falottaite (MnC₂O₄·3H₂O)
functional: DFT-HSE06
calculated smallest valence-to-conduction band separation at the same k-point: 4.27 eV

K$_{2}$Cu(SeO$_{4}$)$_{2}$·6H$_{2}$O (space group P2$_{1}$/c, monoclinic)
functional: DFT-HSE06
calculated smallest valence-to-conduction band separation at the same k-point: 4.62 eV

Hg$_{3}$Tl$_{2}$S$_{4}$ (space group C2/c, monoclinic)
functional: DFT-PBEsol
calculated smallest valence-to-conduction band separation at the same k-point: 1.61 eV

Al$_{3}$ScC$_{3}$ (space group P6$_{3}$/mmc, hexagonal)
functional: DFT-r2SCAN
calculated smallest valence-to-conduction band separation at the same k-point: 1.72 eV

TlPaCl6 (space group R-3)
functional: DFT-HSE06
calculated smallest valence-to-conduction band separation at the same k-point: 3.64 eV
calculated energy gap including spin-orbit interaction: 3.45 eV
calculated minimum vertical band gap in the presence of SOC: 3.45 eV

PbSe3 (space group P21/m)
functional: GW (G0W0@r²SCAN)
calculated smallest valence-to-conduction band separation at the same k-point: 0.67 eV
quasi-particle pole strength at the valence band top: 0.74
QP renormalization factor Z$_{CBM}$: 0.73

NiLiAsO$_{4}$ (space group Imma, orthorhombic)
functional: r²SCAN+U
calculated smallest valence-to-conduction band separation at the same k-point: 3.44 eV

Ag2Al2Te3S (space group C2)
functional: DFT-HSE06
calculated smallest valence-to-conduction band separation at the same k-point: 2.13 eV
calculated energy gap including spin-orbit interaction: 2.00 eV

NaSi$_{3}$As$_{3}$ (space group Pbam, orthorhombic)
functional: DFT-HSE06
calculated smallest valence-to-conduction band separation at the same k-point: 2.05 eV
calculated energy gap including spin-orbit interaction: 2.01 eV

stannite-type SnZnCu$_{2}$S$_{4}$
functional: DFT-HSE06
calculated smallest valence-to-conduction band separation at the same k-point: 1.16 eV
calculated energy gap including spin-orbit interaction: 1.15 eV
calculated minimum vertical band gap in the presence of SOC: 1.15 eV

MgCuSrF$_{6}$ (space group P-31c, trigonal)
functional: DFT-HSE06
calculated smallest valence-to-conduction band separation at the same k-point: 4.47 eV

NbScMg$_{2}$O$_{6}$ (space group R3, rhombohedral)
functional: DFT-HSE06
calculated smallest valence-to-conduction band separation at the same k-point: 5.54 eV
calculated energy gap including spin-orbit interaction: 5.35 eV

NbSrLi$_{3}$N$_{3}$ (space group R-3, rhombohedral)
functional: DFT-HSE06
calculated smallest valence-to-conduction band separation at the same k-point: 3.25 eV
calculated energy gap including spin-orbit interaction: 3.23 eV

TiZrCrO$_{6}$ (space group P4$_{2}$nm, tetragonal)
functional: DFT-HSE06
calculated smallest valence-to-conduction band separation at the same k-point: 1.74 eV

MnK$_{2}$Te$_{2}$ (space group Ibam, orthorhombic)
functional: r²SCAN+rVV10
calculated smallest valence-to-conduction band separation at the same k-point: 2.72 eV

Ag3CuS2 (space group I41/a)
functional: DFT-HSE06
calculated smallest valence-to-conduction band separation at the same k-point: 1.96 eV
calculated energy gap including spin-orbit interaction: 1.92 eV
measured: Ag3CuS2 (I41/amd): optical gap = 1.05 eV (at room temperature, by diffuse reflectance, on a powder); Ag3CuS2 (jalpaite, I41/amd): band gap = 1.05 eV (298 K, direct)